DFT results

r2SCAN+rVV10 predicts that ZrN(100) (Fm-3m) on a LaP(100) (Fm-3m) substrate (remark: this method failed a lab check: work of separation) has a work of interfacial separation of 1.22 J/m².

r2SCAN+D4 gives ordered W0.875Mo0.125Se2 [#187] a magnetization M of 0.00 μB per atom.

r2SCAN with HSE06 band edges predicts that K on Cs's site in Cs2I4O11 [P21/c] (site 4e at 0.37 0.25 0.43, in equilibrium with the phases into which the crystal would decompose) has a formation energy ΔE_f with the Fermi level at the center of the bandgap of 0.28 eV.

r2SCAN+rVV10 gives KNaTcBr6 [#163] a magnetization M of 0.00 μB per atom.

r2SCAN+rVV10 gives V2C(010) (Pbcn) on a Bi(01-12) (R-3m) substrate a work of interfacial separation of 2.36 J/m², a shortest interatomic distance across the interface of 2.46 Å and a contact potential difference Φ(V2C) − Φ(Bi) of -0.27 eV.

DFT (PBEsol) gives RuO2 [P42/mnm] an atomic volume of 10.3 A^3/atom. Experiment gives it a volume of 10.45 Å³/atom (diffraction).

DFT (PBEsol) predicts that Na2RuClBr5 [#107] has an E_form of -0.94 eV/atom.

r2SCAN+rVV10 gives Fm-3m Co(100) on P-3m1 Cs2PtC2(11-20) (remark: this method failed a lab check: work of separation) a work of interfacial separation of 1.04 J/m².

r2SCAN+DMFT at 600 K with a fixed double counting, paramagnetic gives Fe5Ni3 [P4/mmm] (double counting: fixed, bands: r2scan, kelvin: 600) a band gap of the paramagnetic state from DMFT of 0.0 eV, a largest screened local moment along one axis from paramagnetic DMFT of 1.95 Bohr magnetons and a largest equal-time local moment along one axis in DMFT of 2.44 Bohr magnetons.

DFT (r2SCAN) predicts that Sc3PuS6 [#11] has an electron effective mass m_e* along the b direction of 0.77 m0, a m_e* (3° from [001]) of 4.3 m0 and a CB effective mass m_e* at 3° from the a* direction of 26 m0.

DFT (r2SCAN) gives TaMn4Ir [#216] a R(450 nm) of 55 %, a R(550 nm) of 60 %, a R(633 nm) of 63 % and a R(650 nm) of 63 %.

r2SCAN+U gives Cs2Ni2W3O12 [#198] a density ρ of 5.90 g/cm³ and an energy above the lowest-energy combination of other phases of 31 meV atom⁻¹.

r2SCAN with spin–orbit coupling predicts that conduction-band electrons in Tm2O2(CN2) [#164] has a S (600 K, doping 1e+18 cm⁻³) of -544 uV/K, a S (600 K, doping 1e+19 cm⁻³) of -348 uV/K, a S (600 K, doping 1e+20 cm⁻³) of -167 uV/K and a S (600 K, doping 1e+21 cm⁻³) of -66 uV/K.

PBEsol+D3 gives lanthanum monoantimonide [#123] an atomic volume of 28.1 A^3/atom. As measured, LaSb (Fm-3m) has a volume of 34.35 Å³/atom (diffraction).

r2SCAN+U and HSE06 gives Cs2KNiF6 [#139] a low-frequency dielectric constant of 6.1.

DFT (r2SCAN) gives In4P6N12S [#8] a largest electro-optic tensor element r_ij of 9.19 pm/V, a largest EO figure of merit n³r of 119 pm/V and a maximum n³r/ε with ε along the applied field of 8.40 pm/V.